Calculated properties

Task: estimate the r2SCAN+rVV10 result for ordered W0.75Mo0.25Te0.5Se1.5 (P3m1).
Answer: molybdenum electric field gradient (Vzz) -7.88 ×10²¹ V/m², Mo quadrupolar asymmetry parameter ηQ 0.00, Mo NQCC (absolute value) 4.19 MHz and highest NQR transition frequency for Mo 1.26 MHz

Q: What does r2SCAN give for the (10-11) surface plane of D019 Co3Mo (top layer MoCo, then 2 Co)?
A: The local moment on the cobalt atoms nearest the surface is 1.67 Bohr magnetons.

Q: What does PBEsol+DMFT give for the iron gallium nitride Fe7GaN2 (Fm-3m)?
A: The maximum long-time d-shell magnetic moment in the paramagnetic phase is 2.555 Bohr magnetons and the largest instantaneous d-shell magnetic moment is 2.788 Bohr magnetons.

Q: What does r2SCAN give for the rubidium lead protactinium oxide Rb4PbPa3O12 (Im-3m)?
A: The Pa–O nearest-neighbor distance is 2.13 Å, the Pb–O nearest-neighbor distance is 2.22 Å and the Rb–O nearest-neighbor distance is 3.08 Å.

Q: What does r2SCAN give for Zn2Sr2SiN4 (P21/c)?
A: The theoretical density is 4.04 g/cc, the energy relative to competing phases is 136 meV/atom and the E_coh per atom is 4.10 eV atom⁻¹.

Task: estimate the r2SCAN+rVV10 result for C11H11NOS2 (P-1).
Answer: formation energy per atom -0.09 eV atom⁻¹

Q: What does r2SCAN give for Y2LaNC2 (P-3m1) (+2% biaxial strain in the (0001) plane)?
A: The electronic DOS in a window of about ±0.2 eV centered on the Fermi energy is 1.067 states/eV per atom, the ΔE vs. the undeformed cell is 10.06 meV/atom and the average in-plane stress (σxx + σyy)/2 (tensile > 0) is 4.466 GPa.

Task: estimate the r2SCAN result for Ti3Ag (P4/nmm).
Answer: shear modulus 39.5 GPa, elastic modulus 106 GPa, Poisson's ratio (μ) 0.34, theoretical density 6.06 g/cc, hydrostatic bulk modulus 112 GPa and A^U 2.1

Task: estimate the r2SCAN with spin–orbit coupling result for C14H16CdCl4N2 (P21/c).
Answer: r2SCAN band gap with spin-orbit coupling 2.77 eV

Task: estimate the HSE06 result for KSi2P3 (C2/c).
Answer: cell volume per atom 22.7 A^3/atom
When KSi2P3 (C2/c) is measured, the volume is 22.44 Å³/atom (296 K, diffraction).

Q: What does PBE0 give for the carbon–potassium complex (C_O–K_i) in alpha-quartz SiO2 (P3221)?
A: The transition level ε(+/0) measured from the VBM is 3.80 eV and the acceptor ionization energy (0/−) is 4.58 eV.

Q: What does WC give for the Co-Ni compound Co5Ni2 (C2/m)?
A: The magnetic moment is 1.34 Bohr magnetons per atom.

Task: estimate the r2SCAN+rVV10 result for I-AuBr.
Answer: 11 component of the elastic stiffness tensor in Voigt notation 27.0 GPa, 12 component of the elastic stiffness tensor in Voigt notation 13.9 GPa, 13 component of the elastic stiffness tensor in Voigt notation 18.6 GPa, 33 component of the elastic stiffness tensor in Voigt notation 45.3 GPa, 44 component of the elastic stiffness tensor in Voigt notation 0.3 GPa and 66 component of the elastic stiffness tensor in Voigt notation 0.6 GPa

Q: What does r2SCAN give for the Pt-Zn-Ga compound Pt12Zn3Ga (P4/mmm)?
A: The orbital-resolved DOS at EF for Pt 5d (eV⁻¹ per Pt atom) is 0.85, the orbital-resolved DOS at EF for Zn 3d (eV⁻¹ per Zn atom) is 0.019, the orbital-resolved DOS at EF for Ga 4s (eV⁻¹ per Ga atom) is 0.16 and the orbital-resolved DOS at EF for Ga 4p (eV⁻¹ per Ga atom) is 0.11.

Q: What does SevenNet-l3i5 (machine-learned potential) give for ScLiAlSn (Pmmm) (on the lattice of ScAgAlSn)?
A: The bulk modulus is 54 GPa.

Q: What does r2SCAN give for the strontium phosphide SrP5 (Pnma)?
A: The average Bader volume per Sr atom is 19.3 Å3 and the average Bader volume per P atom is 22.1 Å3.